Computed values

Crystal & Space group & System & observed & Theory & Remark & Result \\
\hline
cubic ZrSb₃ & Im-3m & - & - & r2SCAN+rVV10 & - & solar absorptance of a flat surface 31 %; plasmonic quality factor −ε1/ε2 at 532 nm 0.54; R(532 nm) 62 %; light transmittance τv of a layer of thickness 10 nm under daylight illumination 25 % \\
monoclinic Sr₂P₂Se₆ & P2₁/c & - & - & r2SCAN+rVV10 & - & pressure derivative of the average refractive index (dn/dP) 43.33 10⁻³ per GPa; maximum stress-optic coefficient 27.61 per TPa; maximum acousto-optical figure of merit n⁶p²/(ρv³) for longitudinal sound waves 82.4 10⁻¹⁵ s³/kg; max. Brillouin FOM (n⁷p²/ρv) 2077.1 10⁻⁹ m² s/kg \\
rhombohedral CuCsF₆ & R-3 & - & - & DFT-r2SCAN & - & E_f -1.6 eV atom⁻¹ \\
monoclinic Si (001) surface & C2/m & 7.9 Å film with H-terminated surfaces & - & HSE06@PBE & - & VBM depth below vacuum 5.4 eV \\
rhombohedral Au₃CuS₂ & R-3m & - & - & HSE06, on the structure from r2SCAN+rVV10 & - & high-frequency dielectric constant (HSE06) 6.18 \\
Ga2AlP2Sb & I-4m2 & - & - & HSE06@PBE & - & calculated min. direct gap 1.201 eV \\
tetragonal BiPbTh₂Po₂ & P-4m2 & - & - & r2SCAN+rVV10 & - & crystallographic density Dx 11.17 g/cm3; energy relative to competing phases -7 meV per atom; cohesive energy (E_coh) 4.76 eV atom⁻¹; density of states at the Fermi level 0.33 per eV per atom \\
antifluorite SnMg₂ & - & - & volume = 25.73 Å³/atom (diffraction) & revPBE & - & volume 27 Å^3/atom \\
tetragonal Au₂Lu & I4/mmm & - & - & DFT-r2SCAN & - & volume 20 Å^3/atom \\
trigonal Pd₂Te₄Se₃ & P3m1 & - & - & r2SCAN+rVV10 & - & volume 24 Å^3/atom \\
spinel Mn₂CaO₄ & I4₁/amd & - & - & r2SCAN+U & - & largest altermagnetic splitting between spin-up and spin-down bands 0.44 eV; average altermagnetic spin splitting 0.129 eV \\
orthorhombic CrBaTe₂ & Cmcm & - & - & r2SCAN+rVV10 & - & effective hole mass mh* along the direction of largest mass 0.94 m_e; energy separation to the next band at the valence band maximum 0.14 eV; minimum interband spacing to the next-higher band over near-edge electron states 0.32 eV; minimum splitting between the top two valence bands near the VBM 0.00 eV \\
α-VAgO₃ & - & - & - & DFT-HSE06 & - & calculated band gap 3.1 eV \\
tetragonal Cu₂IrTa & P4/mmm & - & - & DFT-PBEsol & - & bulk modulus K 226 GPa \\
epsilon-FeSi & - & at 6 GPa & FeSi (P213) at ambient pressure: thermal conductivity = 10.13 W/(m K) (293 K) & DFT-PBEsol & - & wavenumber of the lowest-lying optical phonon at the Brillouin zone centre (negative if imaginary) 218.3 cm^-1; mean phonon thermal conductivity κph at a temperature of 300 K 27.33 W/m-K; directionally averaged lattice thermal conductivity at 300 K without isotope scattering 28.02 W/m-K \\
Sr2CrRuO6 & R-3 & - & - & DFT-r2SCAN & - & E_f -2.4 eV atom⁻¹ \\
PbI2 & Cmcm & - & PbI2 (P-3m1): cohesive energy = 140.5 kcal/mol (298 K); PbI2 (hexagonal, layered, P-3m1): density = 6.2 g/cm³ & DFT-PBE & - & crystallographic density Dx 5.30 g/cm3; energy relative to competing phases 119 meV per atom; cohesive energy (E_coh) 2.41 eV atom⁻¹ \\
monoclinic RhYB & C2/c & - & - & DFT-r2SCAN & - & crystallographic density Dx 6.98 g/cm3; cohesive energy (E_coh) 5.91 eV atom⁻¹; density of states at the Fermi level 0.21 per eV per atom \\
hexagonal MgAgBO₃ & P6₃/mmc & - & - & DFT (LDA) & doubtful & reciprocal of the direction-averaged inverse hole effective mass 1.223 m_e \\
AgScP2S6 & P-31c & - & - & r2SCAN+rVV10 & - & crystallographic density Dx 3.18 g/cm3; energy relative to competing phases -38 meV per atom; cohesive energy (E_coh) 4.08 eV atom⁻¹ \\
monoclinic NbHgTl₃O₅ & Cm & - & - & DFT-HSE06 & - & calculated min. direct gap 1.56 eV \\
WO3 & Ibam & start: r²SCAN & WO3 (P21/c): band gap = 2.7 eV (n-type) & GW (G₀W₀@r2SCAN) & - & calculated band gap 2.5 eV \\
rhombohedral SbCl₃ & R3c & - & SbCl3 (Pnma): formation enthalpy = -382.2 kJ/mol, or -0.9903 eV/atom (298.15 K) & PBE+D3 & - & E_f -1.0 eV atom⁻¹ \\
orthorhombic ZnBaO₂ & Cmcm & - & - & r2SCAN, averaged at 300 K & - & average effective mass of holes 1.55 m_e \\